{"formula": "La2MgCu3Ge4", "sg": "P-4m2", "xc": "r2SCAN", "Vzz(La) [×10²¹ V/m²]": 6.47, "(Vxx − Vyy)/Vzz at the La site": 0.05, "La quadrupolar coupling magnitude [MHz]": 32.2, "frequency of the uppermost La NQR line [MHz]": 6.90, "Vzz(Mg) [×10²¹ V/m²]": -0.63, "(Vxx − Vyy)/Vzz at the Mg site": 0.00}
{"formula": "Pt3Te2", "sg": "R32", "case": "(10-11) surface, 14.1 Å film", "xc": "SCAN+rVV10", "remark": "doubtful: it includes the strain energy of another functional's geometry", "γ_surf [J/m²]": 0.90}
{"formula": "ScBr2Cl", "sg": "C2/m, monoclinic", "xc": "HSE06+D3", "highest Γ-point phonon frequency of the simulation cell [1/cm]": 330.0}
{"formula": "ordered Rb0.5Li0.5Br", "sg": "Cmcm, orthorhombic", "xc": "r2SCAN+rVV10", "Li quadrupolar coupling magnitude [MHz]": 0.034, "frequency of the uppermost Li NQR line [MHz]": 0.018}
{"formula": "Tl2HgPaI6", "sg": "R3", "xc": "HSE06", "calculated Eg^dir [eV]": 3.15}
{"formula": "Cs2KUTe4", "sg": "P2/m, monoclinic", "xc": "r2SCAN+rVV10 shifted to the HSE06 gap", "static index of refraction (electronic only)": 2.52, "high-frequency relative permittivity": 6.36, "real part of the complex refractive index at 589 nm": 2.52, "long-wavelength Δn": 0.368, "optical birefringence at 589 nm": 0.528, "direct absorption onset at α = 1 μm⁻¹ [eV]": 1.11}
{"formula": "K4La3PuTe8", "sg": "R-3m, rhombohedral", "xc": "r2SCAN+rVV10", "n(K 3p) per atom summed over filled states": 6.0, "centroid of the occupied K 3p PDOS (E_VBM = 0) [eV]": -13.75, "n(La 5d) per atom summed over filled states": 1.8, "n(La 4f) per atom summed over filled states": 0.2, "centroid of the occupied La 4f PDOS (E_VBM = 0) [eV]": -1.09, "n(Pu 6d) per atom summed over filled states": 2.1}
{"formula": "Mg3VRh4", "sg": "R-3m, rhombohedral", "xc": "SevenNet-0 (machine-learned potential)", "lowest zone-center optical phonon frequency (negative if imaginary) [1/cm]": 91.48}
{"formula": "FeNiPt2", "sg": "Cmmm, orthorhombic", "xc": "r2SCAN", "cell volume per atom [Å^3/atom]": 13.5}
{"formula": "Tm3FeSi3", "sg": "C2/m, monoclinic", "xc": "r2SCAN", "orbital-resolved DOS at EF for Tm 5d (eV⁻¹ per Tm atom)": 0.58, "orbital-resolved DOS at EF for Fe 3d (eV⁻¹ per Fe atom)": 0.72, "orbital-resolved DOS at EF for Si 3p (eV⁻¹ per Si atom)": 0.16}
{"formula": "La2ScAlO6", "sg": "P21/c, monoclinic", "case": "point defect Zr_{La}", "xc": "r2SCAN with HSE06 band edges", "ε(2-/3-) − Ev [eV]": 5.79, "Ec − ε(2-/3-) [eV]": 0.12}
{"formula": "TbRhIn", "sg": "P-62m, hexagonal", "xc": "r2SCAN", "Vzz(In) [×10²¹ V/m²]": -2.36, "(Vxx − Vyy)/Vzz at the In site": 0.69, "In quadrupolar coupling magnitude [MHz]": 44.0, "frequency of the uppermost In NQR line [MHz]": 7.04}
{"formula": "MgTiB4", "sg": "P6/mmm, hexagonal", "xc": "r2SCAN", "remark": "metallic, and in good metals electrons carry most of the heat", "bulk/shear modulus ratio": 1.17, "longitudinal elastic wave velocity (vl) [km/s]": 10.8, "shear sound velocity [km/s]": 6.83, "mean sound velocity vm [km/s]": 7.52, "ΘD [K]": 1074, "minimum lattice thermal conductivity κ_min [W/m·K]": 3.1}
{"formula": "diindium triselenide", "sg": "C2/m, monoclinic", "xc": "r2SCAN+rVV10", "B0 [GPa]": 43, "experimental value": "bulk modulus = 41.7 GPa (beta' (monoclinic, layered), powder, synchrotron XRD in diamond anvil cell)"}
{"formula": "CsTaNiS3", "sg": "P21/m, monoclinic", "xc": "r2SCAN", "λ_dip (reflectance) [nm]": 440, "reflectance R(λ_dip) [%]": 25}
{"formula": "RbCeTiSe4", "sg": "P21/m, monoclinic", "xc": "r2SCAN+rVV10", "n(Rb 4p) per atom summed over filled states": 6.0, "centroid of the occupied Rb 4p PDOS (E_VBM = 0) [eV]": -11.03, "n(Ce 5d) per atom summed over filled states": 1.7, "n(Ce 4f) per atom summed over filled states": 1.2, "centroid of the occupied Ce 4f PDOS (E_VBM = 0) [eV]": -0.19, "n(Ti 3d) per atom summed over filled states": 2.7}
{"formula": "MgAs2O6", "sg": "P-31m, trigonal", "xc": "SevenNet-0 (machine-learned potential)", "lowest zone-center optical phonon frequency (negative if imaginary) [1/cm]": 181.6}
{"formula": "Rb3HCl2(10-10) surface", "sg": "P-3m1, trigonal", "case": "11.7 Å thick", "xc": "mBEEF", "CBM depth below vacuum [eV]": 0.91}
{"formula": "Nb2Mo", "sg": "P4/mmm, tetragonal", "xc": "SevenNet-l3i5 (machine-learned potential)", "cell volume per atom [Å^3/atom]": 17.5}
{"formula": "Cs3Na2NpCl9", "sg": "P-3m1, trigonal", "xc": "r2SCAN+U", "magnetic moment on the neptunium atom [Bohr magnetons]": 2.87}
{"formula": "Ba4PtAg", "sg": "C2/m, monoclinic", "xc": "HSE06", "D(E) averaged from about 0.2 eV below to about 0.2 eV above EF [states/eV per atom]": 0.679}
{"formula": "CrTeSe4(100) surface", "sg": "P2/m, monoclinic", "case": "top layer Se, then Se and CrTe", "xc": "r2SCAN+rVV10", "atom-projected moment m of the Cr atoms closest to the surface [Bohr magnetons]": 2.73}
{"formula": "Sr4Ru4O11", "sg": "P1, triclinic", "xc": "r2SCAN", "phonon band center [1/cm]": 292, "equivalent Debye temperature for the first phonon frequency moment [K]": 560, "maximum phonon gap width Δω_max [1/cm]": 46, "zero-point energy correction [meV atom⁻¹]": 54.2, "isochoric specific heat capacity (298 K) [J/(g K)]": 0.421}
{"formula": "Tl2NiGeO6", "sg": "C2/m, monoclinic", "xc": "r2SCAN+U", "effective mass of electrons [m₀]": 0.21}
{"formula": "ScRh2Ge2", "sg": "I4/mmm, tetragonal", "xc": "r2SCAN", "D(E) averaged from about 0.4 eV below to about 0.4 eV above EF [states/eV per atom]": 0.463}
{"formula": "LaPdAuSn2", "sg": "P21/m, monoclinic", "xc": "r2SCAN", "calculated band gap [eV]": 0.00}
{"formula": "SrScMg4", "sg": "F-43m, cubic", "xc": "r2SCAN", "orbital-resolved DOS at EF for Sr 4d (eV⁻¹ per Sr atom)": 0.80, "orbital-resolved DOS at EF for Sc 3d (eV⁻¹ per Sc atom)": 1.79}
{"formula": "Ca6Rh2Sn", "sg": "Immm, orthorhombic", "xc": "r2SCAN", "orbital-resolved DOS at EF for Ca 3d (eV⁻¹ per Ca atom)": 0.25, "orbital-resolved DOS at EF for Rh 4d (eV⁻¹ per Rh atom)": 0.36, "orbital-resolved DOS at EF for Sn 5s (eV⁻¹ per Sn atom)": 0.032, "orbital-resolved DOS at EF for Sn 5p (eV⁻¹ per Sn atom)": 0.30}
{"formula": "TlAs2O6", "sg": "P-31m, trigonal", "xc": "r2SCAN", "average on-site force constant of Tl [N/m]": 104, "average on-site force constant of As [N/m]": 569, "average on-site force constant of O [N/m]": 271}
{"formula": "scheelite SrWO4", "sg": "I41/a", "case": "-3% uniaxial strain along [110]", "xc": "AK13", "calculated band gap [eV]": 4.97}
{"formula": "Mg30NiFeO32", "sg": "P4/mmm", "xc": "r2SCAN+U", "minimum Mg–O interatomic distance [angstrom]": 2.05, "minimum Fe–O interatomic distance [angstrom]": 2.10, "minimum Ni–O interatomic distance [angstrom]": 2.11}
{"formula": "CuGaSnS4", "sg": "I-4, tetragonal", "xc": "r2SCAN", "convex hull distance ΔE_hull [meV atom⁻¹]": 32, "cohesive energy per atom [eV per atom]": 3.70, "D_calc [g/cm^3]": 4.10, "formation enthalpy with spin-orbit coupling [eV per atom]": -0.584}